Task: estimate the r²SCAN+rVV10 result for monoclinic SnBi (C2/m).
Answer: electrons per atom (filled shells, Sn 5s) 1.6, band centre from the Fermi level (filled shells, Sn 5s) -6.87 eV, electrons per atom (filled shells, Sn 5p) 2.4, band centre from the Fermi level (filled shells, Sn 5p) -3.08 eV, electrons per atom (filled shells, Bi 6s) 1.8 and band centre from the Fermi level (filled shells, Bi 6s) -10.89 eV

Q: What does r2SCAN give for cubic Fe15Pd (Pm-3m)?
A: The volume is 12.0 Å³/atom.

Q: What does r2SCAN give for hexagonal SmRu3B2 (P6/mmm)?
A: The volume is 13.2 Å³/atom.
Measurements on it find a volume of 13.26 Å³/atom (diffraction).

Task: estimate the r²SCAN+rVV10 result for a film of cubic nickel monoaluminide (110) on tetragonal bismuth oxyselenide (103).
Answer: shortest distance across 1.81 Å

Task: estimate the r²SCAN+rVV10 with HSE06 band edges result for a Fe-for-Si substitution in orthorhombic SiSeS (Cmmm) (in the growth that favours it most) (remark: further charges may be stable).
Answer: formation energy with Fermi level in mid gap 0.85 eV

Q: What does r²SCAN+rVV10 shifted to the HSE06 gap give for monoclinic C12H8N4S4Zn (C2/c)?
A: The refractive index at 589 nm (nearly perpendicular to the ab plane) is 1.86, the refractive index at 589 nm (along b) is 1.87 and the refractive index at 589 nm (at 7° from a) is 2.05.

Q: What does r²SCAN+rVV10 give for trigonal KAgTiBr6 (P-31c)?
A: The field gradient Vzz (K) is -0.062 ×10²¹ V/m², the field gradient's asymmetry (K) is 0.00, the quadrupole coupling size (K) is 0.091 MHz, the highest NQR line (K) is 0.046 MHz, the field gradient Vzz (Ag) is 0.99 ×10²¹ V/m² and the field gradient's asymmetry (Ag) is 0.00.

Task: estimate the SCAN result for NbMo3CN (Imm2).
Answer: calculated band gap 0.00 eV

Q: What does r²SCAN+rVV10 give for cubic PdSbTe (P213)?
A: The formation energy is -0.38 eV/atom.

Task: estimate the r2SCAN result for tetragonal SrAu2Al2 (I4/mmm) (remark: metallic, and in good metals electrons carry most of the heat).
Answer: electronic thermal conductivity by Wiedemann Franz at 300 K 45 W/(m K), bulk over shear modulus 3.52, longitudinal sound speed 3.51 km/s, transverse sound speed 1.59 km/s, mean sound speed 1.80 km/s, Debye temperature 191 K and minimum lattice thermal conductivity 0.48 W/(m K)

Q: What does r2SCAN give for K3Sr2SbO6 (C2/m)?
A: The electrons per atom (filled shells, K 3p) is 6.0, the band centre from the valence band top (filled shells, K 3p) is -12.47 eV, the electrons per atom (filled shells, Sb 5s) is 0.8, the band centre from the valence band top (filled shells, Sb 5s) is -6.73 eV, the electrons per atom (filled shells, Sb 5p) is 1.1 and the band centre from the valence band top (filled shells, Sb 5p) is -3.37 eV.

Task: estimate the r2SCAN result for a (101)-oriented surface of tetragonal NaVN2 (I-42d).
Answer: surface ionization energy 3.81 eV

Q: What does r2SCAN give for La2HfVN5 (Cmc21)?
A: The electron density of states mass is 0.69 m_e, the effective density of conduction states at 300 K is 1.4e+19 per cm³, the distance to the next conduction band is 0.57 eV, the hole mass is 1.1 m_e, the hole density of states mass is 1.1 m_e and the effective density of valence states at 300 K is 2.9e+19 per cm³.

Q: What does r2SCAN give for MgGeF6 (P-31c) (remark: doubtful)?
A: The hole mass (harmonic mean over directions) is 7.311 m_e.

Q: What does HSE06 give for orthorhombic ZrGaInAl (Pmmm)?
A: The density of states within about 0.2 eV of the Fermi level is 0.436 states/eV per atom and the mean Fermi velocity is 6.869 10⁵ m/s.

Task: estimate the r2SCAN result for orthorhombic KSrNbVO6 (Fddd).
Answer: net magnetic moment 0.00 μB/atom

Task: estimate the RS-DDH result for In4Se3S (R3m) (+0.5% uniaxial strain along [11-20]).
Answer: calculated smallest direct gap 1.264 eV

Q: What does rVV10 give for W substituting for Ta in HfTaSe (P4/nmm) (1 in 8)?
A: The substitution energy is 0.14 eV.

Task: estimate the r²SCAN + SOC result for cubic ZnV4S8 (F-43m).
Answer: orbital moments (spins along a, V) -0.016 μB

Task: estimate the RPA@r²SCAN result for hexagonal AlSb (P63/mmc).
Answer: formation energy -0.07 eV/atom
In the lab, AlSb (sphalerite, F-43m) shows a formation enthalpy of -12.44 kcal/mol (298 K, extrapolated from 800 K with constant ΔCp, solid-electrolyte emf).

Task: estimate the r²SCAN+U result for beta-NiC2O4.
Answer: rms displacement at 298 K (O, a) 0.070 Å, rms displacement at 298 K (O, b) 0.094 Å and rms displacement at 298 K (O, c) 0.095 Å

Q: What does r²SCAN+rVV10 with HSE06 band edges give for interstitial As in CuPt-ordered In2AsP (R3m) (in the growth that favours it most) (remark: further charges may be stable)?
A: The formation energy with Fermi level at valence band top (charge +3) is 2.34 eV, the formation energy with Fermi level at valence band top (charge +2) is 2.53 eV, the formation energy with Fermi level at valence band top (charge +1) is 2.51 eV and the formation energy with Fermi level at valence band top (charge -1) is 4.01 eV.

Q: What does r2SCAN give for tetragonal Cu3VO4 (I-42m)?
A: The nearest neighbours (V–O) is 1.76 Å and the nearest neighbours (Cu–O) is 2.02 Å.

Q: What does AM05 give for orthorhombic CoPtSi2 (Pmn21) (remark: doubtful: it includes the strain energy of another functional's geometry)?
A: The formation energy is -0.71 eV/atom.